Simulation summary

r2SCAN+rVV10 gives C$_5$H$_{12}$ClNO$_2$ (P2$_1$, #4) a heat capacity at 50 K and constant volume of 48 J/(mol K), a heat capacity at 100 K and constant volume of 90 J/(mol K), a heat capacity at 200 K and constant volume of 143 J/(mol K), a heat capacity at 298 K and constant volume of 187 J/(mol K), a heat capacity at 600 K and constant volume of 300 J/(mol K) and a heat capacity at 1000 K and constant volume of 388 J/(mol K).
r2SCAN gives Ca$_7$IrN$_6$ (Ibam, #72) a heat capacity at 50 K and constant volume of 42 J/(mol K), a heat capacity at 100 K and constant volume of 132 J/(mol K), a heat capacity at 200 K and constant volume of 245 J/(mol K), a heat capacity at 298 K and constant volume of 293 J/(mol K), a heat capacity at 600 K and constant volume of 333 J/(mol K) and a heat capacity at 1000 K and constant volume of 343 J/(mol K).
r2SCAN gives calcium thiogallate (CaGa$_2$S$_4$) (Cccm, #66) a heat capacity at 50 K and constant volume of 39.9 J/(mol K), a heat capacity at 100 K and constant volume of 90.3 J/(mol K), a heat capacity at 200 K and constant volume of 140.0 J/(mol K), a heat capacity at 298 K and constant volume of 156.8 J/(mol K), a heat capacity at 600 K and constant volume of 170.1 J/(mol K) and a heat capacity at 1000 K and constant volume of 172.9 J/(mol K).
r2SCAN gives Ca2AgCuF8 (P-1) a heat capacity at 50 K and constant volume of 49 J/(mol K), a heat capacity at 100 K and constant volume of 131 J/(mol K), a heat capacity at 200 K and constant volume of 224 J/(mol K), a heat capacity at 298 K and constant volume of 260 J/(mol K), a heat capacity at 600 K and constant volume of 288 J/(mol K) and a heat capacity at 1000 K and constant volume of 295 J/(mol K).
r2SCAN+rVV10 gives TlTbP$_2$Se$_6$ (P2$_1$, #4) a heat capacity at 50 K and constant volume of 103 J/(mol K), a heat capacity at 100 K and constant volume of 166 J/(mol K), a heat capacity at 200 K and constant volume of 212 J/(mol K), a heat capacity at 298 K and constant volume of 229 J/(mol K), a heat capacity at 600 K and constant volume of 244 J/(mol K) and a heat capacity at 1000 K and constant volume of 247 J/(mol K).
r2SCAN+rVV10 predicts that BaLaCuSe$_3$ (Pnma, #62) has a heat capacity at 50 K and constant volume of 67.2 J/(mol K), a heat capacity at 100 K and constant volume of 116.4 J/(mol K), a heat capacity at 200 K and constant volume of 139.8 J/(mol K), a heat capacity at 298 K and constant volume of 145.2 J/(mol K), a heat capacity at 600 K and constant volume of 148.8 J/(mol K) and a heat capacity at 1000 K and constant volume of 149.4 J/(mol K).
r2SCAN predicts that gallium(III) phosphide (GaP) (P4$_2$/mnm, #136) has a heat capacity at 50 K and constant volume of 9.8 J/(mol K), a heat capacity at 100 K and constant volume of 22.4 J/(mol K), a heat capacity at 200 K and constant volume of 37.8 J/(mol K), a heat capacity at 298 K and constant volume of 43.6 J/(mol K), a heat capacity at 600 K and constant volume of 48.2 J/(mol K) and a heat capacity at 1000 K and constant volume of 49.2 J/(mol K). Experimentally, GaP (F-43m) has a heat capacity of 44.2 J/(mol K) (300 K).
r2SCAN predicts that Cu2Te2O5Br2 (P-4) has a heat capacity at 50 K and constant volume of 73 J/(mol K), a heat capacity at 100 K and constant volume of 132 J/(mol K), a heat capacity at 200 K and constant volume of 196 J/(mol K), a heat capacity at 298 K and constant volume of 228 J/(mol K), a heat capacity at 600 K and constant volume of 260 J/(mol K) and a heat capacity at 1000 K and constant volume of 268 J/(mol K).
r2SCAN gives Mn3Pd20P6 (Fm-3m) a heat capacity at 50 K and constant volume of 252 J/(mol K), a heat capacity at 100 K and constant volume of 476 J/(mol K), a heat capacity at 200 K and constant volume of 632 J/(mol K), a heat capacity at 298 K and constant volume of 679 J/(mol K), a heat capacity at 600 K and constant volume of 710 J/(mol K) and a heat capacity at 1000 K and constant volume of 719 J/(mol K).
r2SCAN gives AgHf2(PO4)3 (R-3c) a heat capacity at 50 K and constant volume of 72 J/(mol K), a heat capacity at 100 K and constant volume of 146 J/(mol K), a heat capacity at 200 K and constant volume of 241 J/(mol K), a heat capacity at 298 K and constant volume of 301 J/(mol K), a heat capacity at 600 K and constant volume of 389 J/(mol K) and a heat capacity at 1000 K and constant volume of 425 J/(mol K).
r2SCAN+rVV10 gives vacancy-ordered double perovskite Cs2SnBr6 (Fm-3m) a heat capacity at 50 K and constant volume of 133.2 J/(mol K), a heat capacity at 100 K and constant volume of 188.1 J/(mol K), a heat capacity at 200 K and constant volume of 213.3 J/(mol K), a heat capacity at 298 K and constant volume of 219.6 J/(mol K), a heat capacity at 600 K and constant volume of 223.2 J/(mol K) and a heat capacity at 1000 K and constant volume of 224.1 J/(mol K).
r2SCAN+rVV10 gives praseodymium oxyiodide (PrOI) (P4/nmm, #129) a heat capacity at 50 K and constant volume of 26.7 J/(mol K), a heat capacity at 100 K and constant volume of 43.8 J/(mol K), a heat capacity at 200 K and constant volume of 60.0 J/(mol K), a heat capacity at 298 K and constant volume of 66.6 J/(mol K), a heat capacity at 600 K and constant volume of 72.6 J/(mol K) and a heat capacity at 1000 K and constant volume of 74.1 J/(mol K).
r2SCAN gives T′-Pr2CuO4 (I4/mmm) a heat capacity at 50 K and constant volume of 25.2 J/(mol K), a heat capacity at 100 K and constant volume of 67.9 J/(mol K), a heat capacity at 200 K and constant volume of 122.5 J/(mol K), a heat capacity at 298 K and constant volume of 146.3 J/(mol K), a heat capacity at 600 K and constant volume of 166.6 J/(mol K) and a heat capacity at 1000 K and constant volume of 171.5 J/(mol K).
r2SCAN+U gives perovskite sodium nickel fluoride (NaNiF3) a heat capacity at 50 K and constant volume of 17.0 J/(mol K), a heat capacity at 100 K and constant volume of 52.5 J/(mol K), a heat capacity at 200 K and constant volume of 92.5 J/(mol K), a heat capacity at 298 K and constant volume of 108.0 J/(mol K), a heat capacity at 600 K and constant volume of 120.0 J/(mol K) and a heat capacity at 1000 K and constant volume of 123.0 J/(mol K).
r2SCAN predicts that ScIn(BO3)2 (R-3) has a heat capacity at 50 K and constant volume of 15 J/(mol K), a heat capacity at 100 K and constant volume of 55 J/(mol K), a heat capacity at 200 K and constant volume of 119 J/(mol K), a heat capacity at 298 K and constant volume of 157 J/(mol K), a heat capacity at 600 K and constant volume of 211 J/(mol K) and a heat capacity at 1000 K and constant volume of 233 J/(mol K).
r2SCAN+U predicts that Ga$_2$V$_4$O$_9$ (C2/c, #15) has a heat capacity at 50 K and constant volume of 20 J/(mol K), a heat capacity at 100 K and constant volume of 87 J/(mol K), a heat capacity at 200 K and constant volume of 212 J/(mol K), a heat capacity at 298 K and constant volume of 280 J/(mol K), a heat capacity at 600 K and constant volume of 345 J/(mol K) and a heat capacity at 1000 K and constant volume of 363 J/(mol K).
r2SCAN predicts that Y$_3$Al$_2$ (P4$_2$/mnm, #136) has a heat capacity at 50 K and constant volume of 40.0 J/(mol K), a heat capacity at 100 K and constant volume of 83.5 J/(mol K), a heat capacity at 200 K and constant volume of 111.0 J/(mol K), a heat capacity at 298 K and constant volume of 118.0 J/(mol K), a heat capacity at 600 K and constant volume of 123.0 J/(mol K) and a heat capacity at 1000 K and constant volume of 124.0 J/(mol K).
r2SCAN predicts that IrTiBaO6 (No. 149) has a heat capacity at 50 K and constant volume of 38.7 J/(mol K), a heat capacity at 100 K and constant volume of 79.2 J/(mol K), a heat capacity at 200 K and constant volume of 138.6 J/(mol K), a heat capacity at 298 K and constant volume of 172.8 J/(mol K), a heat capacity at 600 K and constant volume of 208.8 J/(mol K) and a heat capacity at 1000 K and constant volume of 218.7 J/(mol K).
r2SCAN+rVV10 predicts that C2H2CaO4 (P43212) has a heat capacity at 50 K and constant volume of 36.9 J/(mol K), a heat capacity at 100 K and constant volume of 75.6 J/(mol K), a heat capacity at 200 K and constant volume of 109.8 J/(mol K), a heat capacity at 298 K and constant volume of 126.0 J/(mol K), a heat capacity at 600 K and constant volume of 164.7 J/(mol K) and a heat capacity at 1000 K and constant volume of 191.7 J/(mol K).
r2SCAN predicts that NASICON Na$_4$Zr$_2$Si$_3$O$_{12}$ has a heat capacity at 50 K and constant volume of 78 J/(mol K), a heat capacity at 100 K and constant volume of 183 J/(mol K), a heat capacity at 200 K and constant volume of 311 J/(mol K), a heat capacity at 298 K and constant volume of 380 J/(mol K), a heat capacity at 600 K and constant volume of 470 J/(mol K) and a heat capacity at 1000 K and constant volume of 502 J/(mol K).
r2SCAN predicts that TlIn$_3$S$_5$ (C2/m, #12) has a heat capacity at 50 K and constant volume of 78.3 J/(mol K), a heat capacity at 100 K and constant volume of 140.4 J/(mol K), a heat capacity at 200 K and constant volume of 193.5 J/(mol K), a heat capacity at 298 K and constant volume of 209.7 J/(mol K), a heat capacity at 600 K and constant volume of 220.5 J/(mol K) and a heat capacity at 1000 K and constant volume of 223.2 J/(mol K).
r2SCAN+rVV10 gives SnTeSe$_4$ (C2/m, #12) a heat capacity at 50 K and constant volume of 63.6 J/(mol K), a heat capacity at 100 K and constant volume of 113.4 J/(mol K), a heat capacity at 200 K and constant volume of 138.6 J/(mol K), a heat capacity at 298 K and constant volume of 144.6 J/(mol K), a heat capacity at 600 K and constant volume of 148.2 J/(mol K) and a heat capacity at 1000 K and constant volume of 149.4 J/(mol K).
r2SCAN+rVV10 gives C$_4$H$_5$FO$_2$ (P2$_1$/c, #14) a heat capacity at 50 K and constant volume of 36 J/(mol K), a heat capacity at 100 K and constant volume of 65 J/(mol K), a heat capacity at 200 K and constant volume of 96 J/(mol K), a heat capacity at 298 K and constant volume of 124 J/(mol K), a heat capacity at 600 K and constant volume of 191 J/(mol K) and a heat capacity at 1000 K and constant volume of 235 J/(mol K).
r2SCAN gives Ag2PbO2 (C2/c) a heat capacity at 50 K and constant volume of 49.0 J/(mol K), a heat capacity at 100 K and constant volume of 72.0 J/(mol K), a heat capacity at 200 K and constant volume of 98.0 J/(mol K), a heat capacity at 298 K and constant volume of 110.0 J/(mol K), a heat capacity at 600 K and constant volume of 120.5 J/(mol K) and a heat capacity at 1000 K and constant volume of 123.0 J/(mol K).